Simulation summary

CsMgH3 [Pmmn] | r2SCAN | Pugh's ductility index (B/G): 1.28 | longitudinal wave speed cL: 3.73 km s⁻¹ | sound velocity vT (shear mode): 2.31 km s⁻¹ | Debye-averaged speed of sound: 2.55 km s⁻¹ | ΘD: 293 K | minimum lattice thermal conductivity: 0.69 W/m·K
TlScGeSe3 [P2_1/m] | r²SCAN+rVV10 | energy above hull (E_hull): 11 meV atom⁻¹ | cohesive energy (E_coh): 4.16 eV/atom | mass per unit volume: 5.81 g/cm³ | formation energy with SOC: -1.015 eV/atom
Sc4GaGeN [Cmcm] | r2SCAN | formation enthalpy: -1.14 eV/atom
Zr3PtNiAgAl3 [P-6] | HSE06 | atomic volume: 17.4 Å3/atom
Sr2IrCu3Ga4 [P-4m2] | r2SCAN | calculated band gap with SOC: 0.00 eV
Tl2LiMnH6 [P-3m1] | PBEsol+DMFT | maximum dynamically screened moment of a d shell in the paramagnetic state: 2.228 μ_B | maximum instantaneous local moment of a d shell: 2.601 μ_B
K3Ta2AsSe11 [Cc] | RPBE (remark: it relaxed far from the starting structure) | atomic volume: 34.0 Å3/atom [experiment: volume = 27.78 Å³/atom (diffraction)]
AlC2 [P6/mmm], at the lattice parameters of AlB2 | r2SCAN | density of electronic states g(E) within roughly 0.2 eV on either side of the Fermi level: 0.378 states/eV per atom | average electron speed at the Fermi level: 9.476 10⁵ m/s
Cu2ScGaO4 [P-3m1], at 300 K | r2SCAN | upper cut-off frequency enclosing 50% of the integrated spectral thermal conductivity κ(ω): 82 cm-1 | upper cut-off frequency enclosing 90% of the integrated spectral thermal conductivity κ(ω): 250 cm-1
Sr2Au2Ga [C2/m] | r2SCAN | mean Sr Bader volume: 20.7 Å3 | mean Au Bader volume: 34.8 Å3 | mean Ga Bader volume: 20.9 Å3
CdGa4As4Se [R3m], evaluated at temperature T = 600 K | r2SCAN | median heat-carrier speed in the least thermally conductive direction: 1.8 km s⁻¹ | median lifetime of heat-carrying phonons along the direction of lowest thermal conductivity: 18 ps
amorphous LaAlO3, C at an interstitial site | HSE06 (remark: this method missed its lab check; a learned potential made the glass) | standard deviation of the vertical +3 → +4 trap level above the valence band edge, taken over sites: 0.41 eV | standard deviation of the vertical +3 → +2 trap level above the valence band edge, taken over sites: 0.22 eV | standard deviation of the vertical +2 → +1 trap level above the valence band edge, taken over sites: 0.21 eV | standard deviation of the vertical +1 → +2 trap level above the valence band edge, taken over sites: 0.44 eV | standard deviation of the vertical 0 → +1 trap level above the valence band edge, taken over sites: 0.70 eV | standard deviation of the vertical 0 → -1 trap level above the valence band edge, taken over sites: 0.23 eV
C9H17NO4 [P2_1] | r²SCAN+rVV10 | Pugh's ductility index (B/G): 1.65 | longitudinal wave speed cL: 4.18 km s⁻¹ | sound velocity vT (shear mode): 2.42 km s⁻¹ | Debye-averaged speed of sound: 2.69 km s⁻¹ | ΘD: 406 K | minimum lattice thermal conductivity: 1.3 W/m·K
K3TlBr6 [P2_1/c] | r²SCAN+rVV10 | formation enthalpy: -1.43 eV/atom
Cu2AuPS4 [I-42m] | r2SCAN (remark: has imaginary modes) | max. phonon frequency: 488 cm-1 | frequency of the uppermost LO branch as q → 0: 485 cm-1
BaHgO2 [R-3m] | r2SCAN (remark: doubtful: two programs disagree under PBEsol) | avg. distance from Hg to its 2 NNs: 1.983 Å
HfSn2 [P6222] | r2SCAN | main component Vzz of the EFG tensor at Hf: -1.68 ×10²¹ V/m² | asymmetry parameter η of the Hf EFG tensor: 0.23 | magnitude of e²qQ/h at the Hf site: 137 MHz | highest NQR transition frequency for Hf: 29.2 MHz | main component Vzz of the EFG tensor at Sn: -12.4 ×10²¹ V/m² | asymmetry parameter η of the Sn EFG tensor: 0.64
Pm-3n Mo3Si(110) on R3m GeTe(11-20) | r²SCAN+rVV10 (remark: this method failed a lab check: work of separation) | work of interfacial separation: 3.35 J m-2
AgAuSn2 [P21/m] | r2SCAN | ρλ figure of merit along the worst transport axis: 14.5 ×10⁻¹⁶ Ω m²
film of Pca2_1 HfO2(110) on Ia-3 Sc2O3(110) | r²SCAN+rVV10 | work of interfacial separation: 3.44 J m-2 | minimum atom–atom distance between film and substrate: 1.94 Å | interface dipole: 1.47 eV
Mg3SnS4 [P4/mmm], under +1.8% shear between [100] and [001] | WC | calculated E_gap: 0.00 eV
C3H3O3N3 [C2/c] | r²SCAN+rVV10 | electron mass 10° off the c-axis: 2.1 m_e | effective mass of electrons along the crystallographic b axis: 4.0 m_e | me* at 10° from the (100) plane normal: 11 m_e
Li3RuH7 [P4_2/mnm] | r2SCAN | formation enthalpy: -0.39 eV/atom
Ta3Si2 [P4/mbm] | r2SCAN | shear modulus of elasticity: 130 GPa | Young's modulus E: 327 GPa | Poisson's ratio: 0.26 | mass per unit volume: 12.7 g/cm³ | bulk modulus under hydrostatic loading: 224 GPa | universal anisotropic index: 0.12
chalcopyrite GaSb0.5As0.5 | r²SCAN+rVV10 | formation enthalpy: -0.31 eV/atom
Zn2CoGa3O8 [R-3m] | r2SCAN | shear modulus of elasticity: 89 GPa | Young's modulus E: 233 GPa
Ca2MgNi4Al3 [P-4m2], at the lattice parameters of Ca2MgPt4Al3 | PBEsol | density of electronic states g(E) within roughly 0.2 eV on either side of the Fermi level: 0.646 states/eV per atom
samarium cobaltite perovskite, (121) surface plane, terminated by 4 O, with O beneath, from the bulk band edges | HSE06 (remark: 4f levels left out) | conduction band minimum below the vacuum level: 4.53 eV
tetragonal barium tungstate | r2SCAN | electron polaron level depth (E_CBM − ε_pol): 2.50 eV | EST (electron): 1.01 eV | energy gain from electron self-localization on a metal or metalloid atom: 1.01 eV
C4H8CdO6 [P2_1/c] | r²SCAN+rVV10 | main component Vzz of the EFG tensor at Cd: -3.51 ×10²¹ V/m² | asymmetry parameter η of the Cd EFG tensor: 0.92
Sc3RuRh2Ga3 [P-62m] | r2SCAN | compression modulus: 129 GPa
InPSe3S [P1], electrons | r²SCAN + spin-orbit coupling | Seebeck coefficient at 600 K and a carrier concentration of 1e+18 cm⁻³: -577 uV/K | Seebeck coefficient at 600 K and a carrier concentration of 1e+19 cm⁻³: -380 uV/K | Seebeck coefficient at 600 K and a carrier concentration of 1e+20 cm⁻³: -194 uV/K | Seebeck coefficient at 600 K and a carrier concentration of 1e+21 cm⁻³: -80 uV/K